Compound	Space group	System	Functional	Result	observed
ZnGa4As4S	R3m	C on As's site, site 3a at 0 0 0.75	DD-RSH-CAM	transition level above valence band (0/-1) 0.04 eV; transition level below conduction band (0/-1) 1.58 eV	-
BiCuMgS<sub>3</sub> (10-1) surface	P2<sub>1</sub>/m	Bi-terminated, with S beneath, from the bulk band edges	r²SCAN	surface ionization energy 3.68 eV	-
Cs<sub>2</sub>(PF<sub>6</sub>)F<sub>2</sub>	C2/m	-	r²SCAN with spin–orbit coupling	magnetic anisotropy constant 0.0044 MJ/m³; magnetic anisotropy energy 0.0032 meV per magnetic atom	-
BaGa2TiO6	C2/c	-	r²SCAN	distance to the next valence band 0.04 eV	-
RbPuTiBr<sub>6</sub>	C2/c	-	r²SCAN+U	energy above hull 21 meV/atom; density 4.11 g/cm³	-
ordered AgIn<sub>0.5</sub>Ga<sub>0.5</sub>Te<sub>2</sub>	I-4	under an applied pressure of 8 GPa	HSE	theoretical smallest direct gap 1.537 eV	AgIn0.5Ga0.5Te2 (alloy, I-42d): band gap = 1.16 eV (film, 295 K, optical absorption edge)
ruthenium sesquisilicide	I4/mmm	-	GGA-PBEsol	lowest optical phonon at the zone centre (negative if imaginary) 115.1 cm⁻¹	-
lithium hydrogen sulfate	P2<sub>1</sub>/c	electron transport	HSE06 with spin–orbit coupling	Seebeck coefficient at 600 K (doping 1e+18 per cm³) -517 μV/K; Seebeck coefficient at 600 K (doping 1e+19 per cm³) -321 μV/K; Seebeck coefficient at 600 K (doping 1e+20 per cm³) -141 μV/K	-